formula  space group  case  functional  remark  result  expt.
rhombohedral TlBiS₂  R3̄m, no. 166  wavelength: 850, thickness: 1500, diameter: 20, bias: 2, gap: HSE06, bands: hse06  a photodiode's simulation (drift-diffusion, with HSE06's gap and carriers and r²SCAN+rVV10's spectrum)  -  PD bandwidth 8.66 GHz; quantum efficiency under 850 nm illumination 100 %; efficiency-bandwidth product 8.66 GHz; photocurrent density at saturation 2061.8 A/cm²  -
hexagonal Ti₅Nb  P6/mmm, no. 191  -  DFT-PBEsol  -  volume per atom 17 A^3/atom  -
cubic Pd₃In  Pm3̄m, no. 221  uniaxially strained by +0.8% along [111]  DFT-PBEsol  -  volume per atom 16 A^3/atom  -
hexagonal MgV₂B₆  P6/mmm, no. 191  -  PET-MAD-S 1.6 (machine-learned potential)  -  compression modulus 179 GPa  -
tetragonal La₄Ag₃Au  P4/mmm, no. 123  -  DFT-r2SCAN  -  reflectivity at 450 nm 46 %; reflectivity at 550 nm 59 %; reflectivity at 633 nm 51 %; reflectivity at 650 nm 52 %  -
sapphire (Al₂O₃)  -  carbon-calcium pair (CAl–CaAl)  DFT-r2SCAN  the host may rearrange around C_Al–Ca_Al(+2)  pairing energy for C_Al• + Ca_Al• → (C_Al-Ca_Al)•• (positive if bound) 1.03 eV  -
hexagonal ScGaAl  P6̄m2, no. 187  -  DFT-r2SCAN  -  calculated band gap 0.0 eV  -
YAuSi  P-6m2  (11-20) surface, 6.4 Å film  DFT (LDA)  -  N(E) within ~0.2 eV of E_F 0.607 states/eV per atom  -
trigonal YCrTaO₆  P3̄1c, no. 163  -  r²SCAN+U  -  VB effective density of states at room temperature 9.4e+20 per cm³; E(VB) − E(VB−1) in the spin channel of the valence-band maximum 0.00 eV; absolute VBM↑–VBM↓ separation 0.84 eV  -
Na2Nb2O5Cl2  I4/mmm  -  DFT-HSE06  -  calculated band gap 2.9 eV  -
half-Heusler TiIrSb  -  -  DFT-HSE06  -  calculated E_g^dir 2.565 eV  smallest direct gap = 2.4 eV (powder, diffuse reflectance)
monoclinic B₂S₂O₉  C2, no. 5  -  SevenNet-0+D3(BJ) (machine-learned potential)  -  volume per atom 11 A^3/atom  -
Ga2SnBi2  I4/mmm  -  r²SCAN+rVV10  -  electric field gradient V_zz at Ga 4.76 ×10²¹ V/m²; electric field gradient asymmetry η at the gallium nucleus 0.00; Ga quadrupolar coupling constant C_Q (absolute value) 19.7 MHz; highest nuclear quadrupole resonance frequency of gallium 9.85 MHz; electric field gradient V_zz at Sn 1.07 ×10²¹ V/m²; electric field gradient asymmetry η at the tin nucleus 0.00  -
trigonal LaPdSbO₆  P312, no. 149  iron on the antimony site (FeSb)  r²SCAN with HSE06 band edges  -  (0/+) CTL above the VBM 0.92 eV; (0/+) CTL below the CBM 2.63 eV; (-/0) CTL above the VBM 2.33 eV; (-/0) CTL below the CBM 1.22 eV; (2-/-) CTL above the VBM 2.61 eV  -
hexagonal LiBaP  P6₃/mmc, no. 194  -  a thermal average over PBEsol's bands (fitted to HSE06's)  -  m*_cond (electrons, HSE06 bands) 0.438 m_e  -
ScNbIr2Sb2  Pmn21  electrons  r²SCAN with spin–orbit coupling  The undoped crystal's own electrons and holes change the coefficient by 10 μV/K or more up to 10¹⁸ per cm³ at 600 K and up to 10¹⁹ at 900 K, and the second set's often at heavier doping and lower temperature too. Those values hang on the gap, and on giving electrons and holes the same relaxation time. HSE06 gives these bands a gap of 0.94 eV  Seebeck coefficient at room temperature and a carrier concentration of 1e+18 cm⁻³ -484 μV/K; Seebeck coefficient at room temperature and a carrier concentration of 1e+19 cm⁻³ -292 μV/K; Seebeck coefficient at room temperature and a carrier concentration of 1e+20 cm⁻³ -128 μV/K; Seebeck coefficient at room temperature and a carrier concentration of 1e+21 cm⁻³ -34 μV/K  -
monoclinic SrCaTi₂Ge₂O₁₀  P2₁, no. 4  T = 600 K  DFT-r2SCAN  -  frequency ω at which the normalized cumulative κ_L of 100 nm grains reaches 50% 81 cm^-1; frequency ω at which the normalized cumulative κ_L of 100 nm grains reaches 90% 531 cm^-1  -
tetragonal TmCo₂Ge₂  I4/mmm, no. 139  (100)-oriented surface, 3.9 Å thick film  DFT-r2SCAN  doubtful: the cell isn't fully relaxed  magnetization M 0.8 μB per atom  -
monoclinic LiH₃As₂O₇  C2/m, no. 12  conduction-band electrons  HSE06 with spin–orbit coupling  -  Seebeck coefficient at 900 K and a carrier concentration of 1e+18 cm⁻³ -558 μV/K; Seebeck coefficient at 900 K and a carrier concentration of 1e+19 cm⁻³ -361 μV/K; Seebeck coefficient at 900 K and a carrier concentration of 1e+20 cm⁻³ -176 μV/K  -
D022 TiAl₃  -  -  revTPSS  -  lattice parameter a 3.820 Å; c lattice constant 8.557 Å  a = 3.85, c = 8.6 Å (TiAl3 type (DO22))
monoclinic U₂Np₃TaN₆  C2/m, no. 12  -  DFT-r2SCAN  -  magnetization M 0.7 μB per atom  -
tetragonal ScZr₃Sn₂  P4̄m2, no. 115  -  DFT-r2SCAN  -  formation energy -0.5 eV atom⁻¹  -
Sc2HfPt3Ge3  Amm2  -  DFT-r2SCAN  metallic, and in good metals electrons carry most of the heat  ratio of bulk to shear moduli (K/G) 2.45; longitudinal elastic wave velocity (v_l) 4.66 km s⁻¹; speed of sound (transverse waves) 2.39 km s⁻¹; mean sound speed 2.68 km s⁻¹; Debye characteristic temperature 311 K; κ_min 0.80 W/(m·K)  -
orthorhombic Ti₁₃B₁₂  Cmmm, no. 65  -  DFT-r2SCAN  -  volume per atom 11 A^3/atom  -